DFT results

DFT (r2SCAN) run on CoNi2Ge4 in C2/m finished: enthalpy of formation = -0.10 eV atom⁻¹
r²SCAN+rVV10 run on Pt0.762Ti0.238Se2 in P-3m1, randomly substituted solid solution finished: enthalpy of formation = -0.62 eV atom⁻¹
DFT (r2SCAN) run on GeSi6Se12S2 in I-4 finished: enthalpy of formation = -0.49 eV atom⁻¹
DFT (r2SCAN) run on Gd4Ga2O9 in P21/c finished: enthalpy of formation = -3.19 eV atom⁻¹
r²SCAN+rVV10 run on MgP4 in P2_1/c finished: enthalpy of formation = -0.40 eV atom⁻¹
hybrid DFT (HSE06) run on YNbIr2Sb2 in Pmn2_1 finished: enthalpy of formation = -1.02 eV atom⁻¹
r²SCAN+U run on TlNp2Br8 in P-1 finished: enthalpy of formation = -1.60 eV atom⁻¹
hybrid DFT (HSE06) run on Ga3AlN3Sb in R3m finished: enthalpy of formation = -0.45 eV atom⁻¹
DFT (r2SCAN) run on BaCe2MnN4 in Cmcm finished: enthalpy of formation = -1.29 eV atom⁻¹
DFT (r2SCAN) run on InAlB2As4 in Pmm2 finished: enthalpy of formation = -0.02 eV atom⁻¹
DFT (r2SCAN) run on LaPd5Ga7 in Imm2 finished: enthalpy of formation = -0.61 eV atom⁻¹
r²SCAN+rVV10 run on CaInO2Cl in C2/m finished: enthalpy of formation = -2.43 eV atom⁻¹
MACE-MPA-0 (machine-learned potential) run on Fe4Co6Ni5Pd in P1 finished: enthalpy of formation = 0.04 eV atom⁻¹
DFT (r2SCAN) run on LaY3Al2 in Pmc21 finished: enthalpy of formation = -0.31 eV atom⁻¹
DFT (LDA) run on In3Al3P2Sb4 in P3m1 (remark: doubtful: it includes the strain energy of another functional's geometry) finished: enthalpy of formation = -0.14 eV atom⁻¹
DFT (r2SCAN) run on ThPd4 in Imma finished: enthalpy of formation = -0.81 eV atom⁻¹
DFT (r2SCAN) run on BaRhGe2 in Cmcm finished: enthalpy of formation = -0.64 eV atom⁻¹
DFT (r2SCAN) run on Y2Ni4Sn3 in Cmce finished: enthalpy of formation = -0.45 eV atom⁻¹
r²SCAN+rVV10 run on C14H12S6 in C2/c finished: enthalpy of formation = 0.05 eV atom⁻¹
r²SCAN+D3(BJ)+SOC run on BaSr5S2Se4 in C2/m finished: enthalpy of formation = -2.45 eV atom⁻¹
optPBE-vdW run on SrAgSi in P6_3/mmc finished: enthalpy of formation = -0.34 eV atom⁻¹
DFT (r2SCAN) run on LaCo4Si in Cmmm finished: enthalpy of formation = -0.18 eV atom⁻¹
revPBE+D3 run on CeSn3 in Pm-3m finished: enthalpy of formation = -0.60 eV atom⁻¹ [experimental value: formation enthalpy = -234.4 kJ/mol (powder, direct calorimetry)]
rVV10 run on Ru3Sn7 in Im-3m finished: enthalpy of formation = -0.13 eV atom⁻¹